First-principles data

HSE06 hybrid DFT run on Rb2Ba2SeS2 [R-3m] finished: theoretical energy gap = 3.27 eV
r2SCAN meta-GGA run on rhombohedral ErNaS2 [R-3m] (remark: 4f levels left out) finished: theoretical energy gap = 2.71 eV
vdW-DF2 run on rhombohedral MoWTaC3 [R3] finished: theoretical energy gap = 0.00 eV
evGW0@r2SCAN run on Cu2TlAlSe2S2 [P1] finished: theoretical energy gap = 0.50 eV
HSE06 hybrid DFT run on monoclinic Cu2CaK2Se4 [C2/m] finished: theoretical energy gap = 0.00 eV
PBE0 run on orthorhombic GaCuSSe [I212121] finished: theoretical energy gap = 2.39 eV [expt.: GaCuSSe (I-42d): optical gap = 1.92 eV (absorption)]
HSE06 hybrid DFT run on monoclinic MgBa2O3 [C2/c] finished: theoretical energy gap = 5.08 eV
HSE06 hybrid DFT run on Na7Y2(P3O10)(P2O7)2 [P2/c] finished: theoretical energy gap = 6.76 eV
r2SCAN meta-GGA run on RbNa2CrH6 [Pnnm] finished: theoretical energy gap = 2.75 eV
TASK run on triclinic W3ZrO8 [P1] finished: theoretical energy gap = 0.00 eV
HSE06 hybrid DFT run on rhombohedral Al2CO [R-3m] finished: theoretical energy gap = 1.76 eV
HSE06 hybrid DFT run on trigonal ThNaKF6 [P-3] finished: theoretical energy gap = 9.31 eV
PBEsol+DMFT run on rhombohedral Nb2LaCaO6 [R32] finished: theoretical energy gap = 0.00 eV
HSE06 hybrid DFT run on orthorhombic KRb2OCl [Cmcm] finished: theoretical energy gap = 2.35 eV
r2SCAN meta-GGA run on monoclinic Mo3Bi10O24 [C2] finished: theoretical energy gap = 3.04 eV
LAK run on monoclinic Nb3Bi4LiO14 [C2/c], +1.5% shear strain between [001] and [010] finished: theoretical energy gap = 3.44 eV [expt.: unstrained Nb3Bi4LiO14 (C2/c): band gap = 3.0 eV (UV-visible spectra)]